First-principles data

* klockmannite CuSe in P63/mmc: r2SCAN+rVV10 volume 19.6 Å³/atom [experimental value: volume = 19.31 Å³/atom (diffraction)]
* Au6Cu5Pt in Immm, #71: r2SCAN calculated band gap with spin-orbit coupling 0.00 eV
* In3PS3 in Pmn2_1, #31: r2SCAN+rVV10 highest phonon frequency 381 cm-1, highest longitudinal phonon frequency at gamma 381 cm-1, mean phonon frequency 196 cm-1, Debye temperature of the mean phonon frequency 377 K, widest phonon gap 30 cm-1, zero point energy 36.5 meV/atom
* Cu2GdO4 in C2/c, #15: r2SCAN mean linear thermal expansion (100 K) 2.5 ppm/K, mean linear thermal expansion (200 K) 5.4 ppm/K, mean linear thermal expansion (300 K) 6.9 ppm/K, mean linear thermal expansion (400 K) 7.6 ppm/K, mean linear thermal expansion (500 K) 8.0 ppm/K, mean linear thermal expansion (700 K) 8.4 ppm/K
* CsRbTiBr6 in P312: r2SCAN with spin–orbit coupling valence spin splitting 34 meV, conduction spin splitting 0.00 meV
* ZrPdBi2O6 in C2, #5, point defect Mn(Zr): r2SCAN with HSE06 band edges (remark: further charges may be stable; Its formation energy is below zero at every Fermi level, so either the crystal takes up this defect in bulk, or a competing phase that would limit it isn't listed) zero phonon line (hole capture at charge -1) 1.60 eV, relaxation energy (hole capture at charge -1) 0.63 eV, mean phonon energy (hole capture at charge -1) 45 meV, lower bound on the Huang Rhys factor (hole capture at charge -1) 14.1, classical barrier to nonradiative capture (hole capture at charge -1) 0.37 eV, emission peak if radiative (hole capture at charge -1) 0.97 eV
* Pd4LaAs3 in P4/mmm, #123: r2SCAN unscreened plasma energy of free electrons 4.39 eV, least unscreened plasma energy over polarisations 3.80 eV, lowest plasmon 13.72 eV, plasmonic quality −ε1/ε2 at 633 nm 0.18, sunlight absorbed by an opaque piece 45 %, daylight through a 10 nm film 36 %
* V3MoP6O24 in P1, #1: r2SCAN+U magnetic moment 0.09 μB/atom